DFT results

- CdGa4As4S [R3m], C on As's site, site 3a at 0 0 0.25, in the growth that favours it most: r²SCAN with HSE06 band edges formation energy in the 0 charge state with the Fermi level at the valence band maximum 1.99 eV, formation energy in the -1 charge state with the Fermi level at the valence band maximum 2.03 eV
- monoclinic Co₂HfO₆Sn [P2₁/c]: r²SCAN+U+rVV10 maximum local magnetic moment 2.60 μ_B, Js 0.00 T, energy of the lowest non-ferromagnetic order relative to the ferromagnetic state -4 meV per magnetic atom
- monoclinic ordered ScMg₁.₅Zn₁.₅ [Pm]: r2SCAN absorptive part of the interband relative permittivity at 0.5 eV 73, absorptive part of the interband relative permittivity at 0.75 eV 44, absorptive part of the interband relative permittivity at 1 eV 34, absorptive part of the interband relative permittivity at 1.25 eV 28, absorptive part of the interband relative permittivity at 1.5 eV 23, absorptive part of the interband relative permittivity at 2 eV 16
- weberite-type CrF₇Na₂Ni: PBEsol volume 12.2 Å3/atom [experimental value: volume 12.37 Å³/atom (diffraction)]
- monoclinic As₂Ba₂Se₅ [P2₁]: r²SCAN+rVV10 minimum arsenic–selenium bond distance d_min 2.35 Å, minimum barium–selenium bond distance d_min 3.26 Å
- olivine-type GeMg₂S₄: r2SCAN distance to the convex hull 0.0 meV atom⁻¹, atomization energy per atom 3.90 eV per atom, theoretical density 2.87 g cm⁻³
- orthorhombic Al₅Au₂Sr [Immm]: PBEsol + spin-orbit coupling critical temperature for superconductivity with Coulomb parameter μ* = 0.10 0.37 K, critical temperature for superconductivity with Coulomb parameter μ* = 0.16 0.00 K
- monoclinic Cl₆CsFe₂ [C2]: r²SCAN+U+rVV10 shifted to the HSE06 gap zero-frequency electronic refractive index 1.73, high-frequency dielectric constant 2.99, optical constant n at 589 nm 1.80, optical birefringence (λ → ∞) 0.035, Δn(589 nm) 0.075, photon energy hν at the 1 per micron onset of direct absorption 2.60 eV
- monoclinic Ag₂GeIn₂S₆ [Cc]: r2SCAN elastic stiffness constant C44 16.8 GPa, elastic stiffness constant C55 19.1 GPa, elastic stiffness constant C66 17.4 GPa, elastic stiffness constant C15 -3.6 GPa, elastic stiffness constant C25 -0.2 GPa, elastic stiffness constant C35 -2.6 GPa
- monoclinic AsBePSn [Cc]: AMSET without the carriers' screening of phonons (r²SCAN's bands fitted to HSE06's, with spin-orbit coupling) polar optical phonon (POP) fraction of intrinsic electron scattering at 900 K 87 %, AMSET n-type PF_best/PF_worst at 900 K and the optimal doping for the best axis 1.5, AMSET power factor at 900 K and optimal electron doping along the most favourable axis 69.8 μW/(cm K²), σ (AMSET, ne = 10¹⁹ cm⁻³, T = 900 K) 84 S/cm, electron mobility at n = 10¹⁹ cm⁻³ and 900 K (AMSET) 53 cm²/(V s)
- Ti-ended Ti₂AlN (0001) with a Pb (001) overlayer: r²SCAN+rVV10 ideal work of separation 2.64 J m-2, Wad (capped at 2γ_metal) 0.93 J m-2, contact angle 0 °, equilibrium interfacial distance d0 2.43 Å
- monoclinic SSeSn₃Te [C2], C2 ordered phase, 71% dissimilar pairs: BEEF-vdW (remark: doubtful: it includes the strain energy of another functional's geometry) ΔE vs. Imm2 order -5.497 meV atom⁻¹
- TlI-type AgCl: r²SCAN shifted to the HSE06 gap RI at 589 nm (along a) 2.25, refractive index for 589 nm light polarised parallel to the b-axis 2.14, nc(589 nm) 2.23 [experimental value: AgCl (chlorargyrite, Fm-3m): refractive index 2.071 (at 589 nm)]
- trigonal BaCl₆NaNp [P3̄1c]: r²SCAN+U magnetization M 0.44 Bohr magnetons per atom
- orthorhombic Ru₂Si₃ [Pbcn], arsenic atom occupying a silicon lattice site, crystallographic site 8d, x/a = 0.13, y/b = 0.4, z/c = 0.4: HSE06 (remark: further charges may be stable) donor level (+1/0) above Ev 1.09 eV, donor level (+1/0) below Ec 0.00 eV
- orthorhombic Na₃NbS₄ [Fdd2]: r2SCAN volume 23.9 Å3/atom
- Bi4O3(BO3)2 [P21/c]: HSE06 calculated Eg^dir 4.09 eV [experimental value: band gap 3.02 eV]
- Ca3Fe2Si3O12 [Ia-3d]: r2SCAN G (polycrystalline average) 87.4 GPa, E (polycrystalline average) 221 GPa, Poisson coefficient ν in the isotropic approximation 0.262, single-crystal elastic constant C11 283 GPa, single-crystal elastic constant C12 90.6 GPa, single-crystal elastic constant C13 90.6 GPa [experimental value: shear modulus 90 GPa (andradite garnet), C11 289 GPa (andradite, garnet, single crystal, 298 K, 96 mol% andradite), C12 92 GPa (andradite, garnet, single crystal, 298 K, 96 mol% andradite)]
- tetragonal As₂SbSn₄ [I4̄2m]: r²SCAN+rVV10 bulk modulus B 39 GPa
- HfTi3Cu2 [P4mm]: r2SCAN average net Bader charge per Hf atom 0.25 e, average net Bader charge per Cu atom -1.22 e
- rhombohedral PtSe₂ [R3̄m], p-type carriers: HSE06 + spin-orbit coupling maximum PF/τ at 300 K 8.5 ×10¹⁰ W/(m K² s), maximum PF/τ at 600 K 21 ×10¹⁰ W/(m K² s), maximum PF/τ at 900 K 36 ×10¹⁰ W/(m K² s)
- monoclinic F₅Se₂Si [C2/m], +1.5% [100]/[010] shear strain: r²SCAN+D3(BJ) lowest zone-center optical phonon frequency (negative if imaginary) 48.87 cm-1
- triclinic Au₁₃Cu₂ [P1̄]: MACE-MPA-0 (machine-learned potential) bulk modulus B 135 GPa
- monoclinic Ba₄I₄Sn [C2/m]: r²SCAN+rVV10 EFG tensor eigenvalue Vzz for Sn 3.03 ×10²¹ V/m², tin electric field gradient (EFG) asymmetry parameter 0.37
- cubic Co₂Se₄Zn [Fd3̄m]: HSE06 + spin-orbit coupling σ/τ at zero doping and T = 600 K 0.0021 ×10¹⁸ per Ω m s, σ/τ at zero doping and T = 900 K 0.071 ×10¹⁸ per Ω m s
- trigonal O₆PbRhTe [P3̄1c]: HSE06 maximum absolute local magnetic moment on Rh (atomic-sphere integration) 0.52 μ_B, maximum absolute local magnetic moment on O (atomic-sphere integration) 0.12 μ_B
- monoclinic F₉PdPt₂ [C2]: r²SCAN and PBEsol+U (remark: signs depend on the cell's orientation) piezoelectric stress constant (e34) -0.58 C/m2, piezoelectric stress constant (e36) -0.41 C/m2
- tetragonal Ba₃O₅Sc₂Te [P4/mmm]: HSE06 calculated Eg^dir 2.73 eV
- tetragonal Nb₆PdTa [I4/mmm]: r2SCAN ΔEf -0.06 eV per atom
- monazite-type CaO₄S, p-type carriers: r²SCAN + spin-orbit coupling (remark: The holes are so heavy that they may hop rather than move in bands, which the calculation assumes) maximum PF/τ at 300 K 11 ×10¹⁰ W/(m K² s), maximum PF/τ at 600 K 14 ×10¹⁰ W/(m K² s), maximum PF/τ at 900 K 14 ×10¹⁰ W/(m K² s)
- Y3Pt2Ge3 [Cmcm]: r2SCAN calculated bandgap energy 0.00 eV
- Y3Co2 [Pnnm], (110) surface, ending in Y over Y: r2SCAN local moment on the cobalt atoms nearest the surface 1.08 μ_B